DFT results

When CaPb₃ in Pm-3m is calculated with PET-OMAD-S (machine-learned potential), the elastic Debye temperature is 137.5 K.

We ran DFT (r2SCAN) on WCu₂Pt in P4/mmm and found that its elastic Debye temperature is 214.7 K.

When B2AlAsSb2 in P3m1 is calculated with DFT-PBEsol, the elastic Debye temperature is 420.8 K.

When hcp Cd in P63/mmc is calculated with DFT-PBEsol, the elastic Debye temperature is 184.7 K. Experimentally, it has a Debye temperature of 164 K (calorimetric, from specific heat at moderately high temperatures).

When Al2NP in R-3m is calculated with DFT (LDA), the elastic Debye temperature is 596.2 K.

We ran PET-OMAD-S (machine-learned potential) on NiOsAl₂ in P4/mmm and found that its elastic Debye temperature is 473.1 K.

When Mo₂AsB in P-6m2 is calculated with DFT-PBEsol, the elastic Debye temperature is 557.6 K.

We ran DFT (r2SCAN) on HfWN in P3m1 and found that its elastic Debye temperature is 412.1 K.

When RuRhAl₂ in P4/mmm is calculated with DFT-PBEsol, the elastic Debye temperature is 543.9 K.

When TiVC in R3m is calculated with DFT-PBEsol, the elastic Debye temperature is 439.5 K.

We ran SevenNet-l3i5 (machine-learned potential) on Zr₂S₃O in Pmc2₁ and found that its elastic Debye temperature is 417.8 K.

When MgGeO₃ ilmenite (at 12 GPa) is calculated with DFT-PBEsol, the elastic Debye temperature is 742.7 K.

We ran DFT-PBEsol on MgZn2Te3 in P3m1 and found that its elastic Debye temperature is 205.4 K.

When GaInN₂ in P-4m2 is calculated with DFT-PBEsol, the elastic Debye temperature is 468.5 K.

We ran DFT-PBEsol on BaCuSF in P4/nmm and found that its elastic Debye temperature is 300.7 K.

We ran DFT (r2SCAN) on HfNbN₂ in P-6m2 and found that its elastic Debye temperature is 585.5 K.

When CdZnSSe in R3m is calculated with DFT-PBEsol, the elastic Debye temperature is 241.9 K.

When Mg₃In in P6₃/mmc is calculated with DFT-PBEsol, the elastic Debye temperature is 235.2 K.

We ran DFT (r2SCAN) on ZrMoSi2 in R-3m and found that its elastic Debye temperature is 391.1 K.

We ran DFT (r2SCAN) on TiIrAl in I4mm and found that its elastic Debye temperature is 395.4 K.

When sphalerite-type CdSe is calculated with PET-OMAD-S (machine-learned potential), the elastic Debye temperature is 178.2 K. Measurements on CdSe (P63mc) find a Debye temperature of 181.7 K (at 0 K).

When Sc₄S₃N in Pm-3m is calculated with PET-OMAD-S (machine-learned potential), the elastic Debye temperature is 587.5 K.

We ran DFT-PBEsol on V in Im-3m and found that its elastic Debye temperature is 342.0 K. In the lab, V (Im-3m) shows a Debye temperature of 380 K (compiled low-temperature limit).

When Si2GeSn in P-4m2 (+2% biaxial strain in the (001) plane) is calculated with DFT-PBEsol, the elastic Debye temperature is 361.6 K.

We ran DFT-PBEsol on LiGaS₂ in I-42d and found that its elastic Debye temperature is 331.4 K.

When ZrAl in P4/mmm is calculated with PET-OMAD-S (machine-learned potential), the elastic Debye temperature is 397.6 K.

We ran DFT-PBEsol on TiAgAl₂ in I-4m2 and found that its elastic Debye temperature is 414.1 K.

When Sr₄SO₃ in Pm-3m is calculated with DFT-PBEsol, the elastic Debye temperature is 402.4 K.

We ran DFT-PBEsol on AlB₂P₃ in I-4m2 and found that its elastic Debye temperature is 786.2 K.

When Mo₂SiP in P-6m2 is calculated with DFT-PBEsol, the elastic Debye temperature is 578.1 K.

When Rb2BrF in P4/mmm is calculated with DFT-PBEsol, the elastic Debye temperature is 166.6 K.

We ran DFT-PBEsol on MgZnSe₂ in P6₃mc and found that its elastic Debye temperature is 250.3 K.